Simulation summary

We ran r2SCAN + spin-orbit coupling on electrons as charge carriers in trigonal WMo2Se2S4 in P3m1, trigonal (remark: The undoped crystal's own electrons and holes change the coefficient by 10 μV/K or more up to 10¹⁹ per cm³ at 900 K, and the second set's often at heavier doping and lower temperature too. Those values hang on the gap, and on giving electrons and holes the same relaxation time. r2SCAN usually makes a gap too narrow. HSE06 gives these bands a gap of 1.08 eV) and found that its Seebeck coefficient (1e+18 cm⁻³ doping, 600 K) is -563 uV/K, its Seebeck coefficient (1e+19 cm⁻³ doping, 600 K) is -367 uV/K, its Seebeck coefficient (1e+20 cm⁻³ doping, 600 K) is -174 uV/K and its Seebeck coefficient (1e+21 cm⁻³ doping, 600 K) is -79 uV/K.

We ran r2SCAN+rVV10 on rhombohedral Cs6SnCl8 in R-3, rhombohedral and found that its distance between the nearest tin and chlorine atoms is 2.86 Å and its distance between the nearest cesium and chlorine atoms is 3.43 Å.

When orthorhombic Sc2MgGa3 in Fmmm, orthorhombic is calculated with DFT (r2SCAN), the interband contribution to ε_2 at 3 eV is 18 and the interband contribution to ε_2 at 5 eV is 8.9.

We ran r2SCAN shifted to the HSE06 gap + spin-orbit coupling on trigonal RaPb2Br6 in P-31m, trigonal and found that its refractive index at 589 nm (E ⊥ c) is 2.11 and its index of refraction along c at a wavelength of 589 nm is 2.09.

When hexagonal LaGaAl in P-6m2, hexagonal is calculated with DFT (r2SCAN), the worst-axis ρ_0λ is 22.3 ×10⁻¹⁶ Ω m².

When monoclinic Sr3Ca3GeO8 in C2/m, monoclinic ((001) biaxial strain, ε = +3%) is calculated with hybrid DFT (HSE06), the calculated lowest direct bandgap is 3.596 eV.

We ran r2SCAN+rVV10 on a film of cubic YB12 (110) on cubic CoSi2 (110) and found that its work of separation W_sep is 3.86 J m⁻², its minimum interfacial distance is 2.04 Å and its work function difference (YB12 minus CoSi2) is 0.296 eV.

We ran r2SCAN+rVV10 on Si2SeS3 in Cm and found that its electron DOS effective mass is 1.5 m_0, its N_c at room temperature is 4.7e+19 per cm³, its spacing of the two lowest CBs is 1.06 eV, its hole eff. mass is 1.8 m_0, its hole density-of-states effective mass is 3.2 m_0 and its valence-band effective DOS at room temperature is 1.4e+20 per cm³.

We ran DFT (r2SCAN) on Rb2Ti2O5 in C2/m and found that its absolute value of the nuclear quadrupole coupling constant of titanium is 10.3 MHz and its frequency of the uppermost Ti NQR line is 2.18 MHz.

When tetragonal Ru8Ag in I4/mmm, tetragonal is calculated with MACE-MPA-0 (machine-learned potential), the arithmetic mean of the Voigt and Reuss shear moduli is 133.7 GPa, the E_VRH is 337.5 GPa, the elastic constant C11 is 393.6 GPa, the elastic constant C12 is 137.7 GPa, the elastic constant C13 is 168.3 GPa and the elastic constant C33 is 393.0 GPa.

When triclinic RbAg2VCl8 in P-1, triclinic is calculated with r2SCAN+rVV10, the average Bader volume of Rb is 27.0 Å^3, the average Bader volume of Ag is 19.1 Å^3, the average Bader volume of V is 8.3 Å^3 and the average Bader volume of Cl is 27.4 Å^3.

We ran r2SCAN+rVV10 on monoclinic LiAsTe2 in Cc, monoclinic and found that its energy above the ground-state hull is 25 meV/atom, its cohesive energy per atom is 2.84 eV per atom, its ρ_calc is 5.23 g/cm3 and its formation enthalpy with spin-orbit coupling is -0.418 eV per atom.

We ran r2SCAN+U on rhombohedral Ni5Ti(PO4)6 in R3, rhombohedral and found that its worst-axis ρ_0λ is 134 ×10⁻¹⁶ Ω m² and its transport spin polarisation is -100 %.

We ran HSE06 with r2SCAN's spin-orbit shift on a vertical MgPSe3/PtTeSe heterostructure of monolayers and found that its calculated band gap E_g of PtTeSe is 1.13 eV and its calculated band gap E_g of MgPSe3 is 3.04 eV.

We ran hybrid DFT (HSE06) on Ga8P7Sb in I-42m (+1.6% biaxial strain in the (001) plane, other dimensions held) and found that its calculated band-gap energy is 1.83 eV.

When the (100) face of tetragonal MgS in P4_2/mnm, tetragonal (10.2 Å thick film) is calculated with HSE12 (remark: doubtful: it includes the strain energy of another functional's geometry), the surface formation energy is 0.44 J m⁻².

When triclinic ZnMnSiO5 in P-1, triclinic is calculated with hybrid DFT (HSE06), the calculated minimum direct energy gap is 3.35 eV.

We ran r2SCAN+U on Li2MgVO4 in P2/m and found that its energy offset ΔE to the next same-spin valence band is 1.34 eV.

When MgIn2Te4 in I-4 is calculated with DFT (r2SCAN), the r2SCAN-BTE κ_l ∥ a at room temperature is 2.75 W/m-K, the lattice contribution to the thermal conductivity along b at room temperature (Boltzmann transport, r2SCAN meta-GGA) is 2.75 W/m-K, the κ_L along c at room temperature (r2SCAN-BTE) is 3.60 W/m-K, the phonon mean free path at which the normalized cumulative κ_L reaches 0.5 (BTE with r2SCAN, T = 300 K) is 74.2 nm, the average LTC at room temperature excluding isotope scattering, from r2SCAN Boltzmann transport calculations is 3.08 W/m-K and the r2SCAN BTE 4ph share of heat-carrying phonon scattering at room temperature is 11.5 %.

When rock-salt InP in Fm-3m, cubic ((001) biaxial strain, ε = -1.5%) is calculated with DFT (r2SCAN), the volume is 20.3 Å3/atom. When unstrained InP (F-43m) is measured, the volume is 25.03 Å³/atom (diffraction).

We ran DFT (r2SCAN) on trigonal ordered Zr0.5Ti0.5Fe2 in P-3m1, trigonal and found that its 4d-projected local density of states at the Fermi level per eV per zirconium atom is 0.51, its 3d-projected local density of states at the Fermi level per eV per titanium atom is 0.52 and its 3d-projected local density of states at the Fermi level per eV per iron atom is 0.41.

When monoclinic ZnPdF5 in C2/c, monoclinic is calculated with DFT (r2SCAN), the average Zn Bader charge is 1.52 e, the average Pd Bader charge is 1.62 e and the average F Bader charge is -0.63 e.

We ran r2SCAN+rVV10 shifted to the HSE06 gap on orthorhombic RuOBrCl in Imm2, orthorhombic and found that its refractive index n along [100] at λ = 589 nm is 2.81, its refractive index along the b axis at 589 nm is 15 and its index of refraction along c at a wavelength of 589 nm is 2.63.

We ran r2SCAN shifted to the HSE06 gap on monoclinic Na2ZrSe2S in C2/m, monoclinic and found that its calculated absorption threshold measured from the band-gap energy is 0.39 eV, its optical absorption edge at 10 μm⁻¹ (direct transitions only) is 2.71 eV, its direct optical absorption coefficient α at λ = 589 nm is 0.00 per μm and its ideal solar conversion efficiency of a 0.5 micron thick PV cell without phonon-assisted absorption is 9.6 %.